Computed values

With HSE, we obtain for orthorhombic MgHg2Zn2Te5 (space group Imm2, #44) a volume of 32.4 Å³/atom.
Calculations on tetragonal ZrTa2Si2 (space group P4/mbm, #127) with GGA-PBEsol yield a volume of 16.2 Å³/atom.
With r2SCAN+rVV10, we obtain for trigonal CaTmInCl6 (space group P-31c, #163) a volume of 30.4 Å³/atom.
With HSE, we obtain for A15 V3Co (+3% axial strain in the [110] direction) a volume of 12.2 Å³/atom.
Calculations on TiTaVC2 (space group C2) with HSE12s yield a volume of 11.8 Å³/atom.
Calculations on La3RhGa3Sn2 (space group P-62m) with r²SCAN yield a volume of 24.9 Å³/atom.
Experiment gives GdB6 (Pm-3m) a volume of 9.93 Å³/atom (diffraction). With PBEsol, at 300 K with vibrations, on the crystal relaxed again in that, we obtain for cubic gadolinium hexaboride (GdB6) (space group Pm-3m, #221) a volume of 9.9 Å³/atom.
With r²SCAN, we obtain for hexagonal LaRhP (space group P63/mmc, #194) a volume of 20.7 Å³/atom.
Experimentally, GaSe (P63/mmc) has a volume of 24.24 Å³/atom (diffraction). Calculations on gamma′-gallium selenide (space group R-3m, #166) with r2SCAN+rVV10 yield a volume of 24.6 Å³/atom.
With r²SCAN, we obtain for Ag5Zn4Ga (space group P4/mmm) a volume of 15.8 Å³/atom.
With r²SCAN, we obtain for monoclinic Li2ZnF4 (space group C2/m, #12) a volume of 11.3 Å³/atom.
Calculations on Co2WSi3 (space group P-4m2) with HSE yield a volume of 13.2 Å³/atom.
Calculations on KHf2(PO4)3 (space group R-3c) with r²SCAN yield a volume of 14.6 Å³/atom.
With PET-OMat-S (machine-learned potential), we obtain for rhombohedral Sc4AgMg2In (space group R-3m, #166) a volume of 22.1 Å³/atom.
Calculations on trigonal Hf4ZrS9Te (space group P3m1, #156) with r2SCAN+D3(BJ) yield a volume of 23.2 Å³/atom.
Calculations on orthorhombic La2CoSi (space group Amm2, #38) with r²SCAN yield a volume of 24.8 Å³/atom.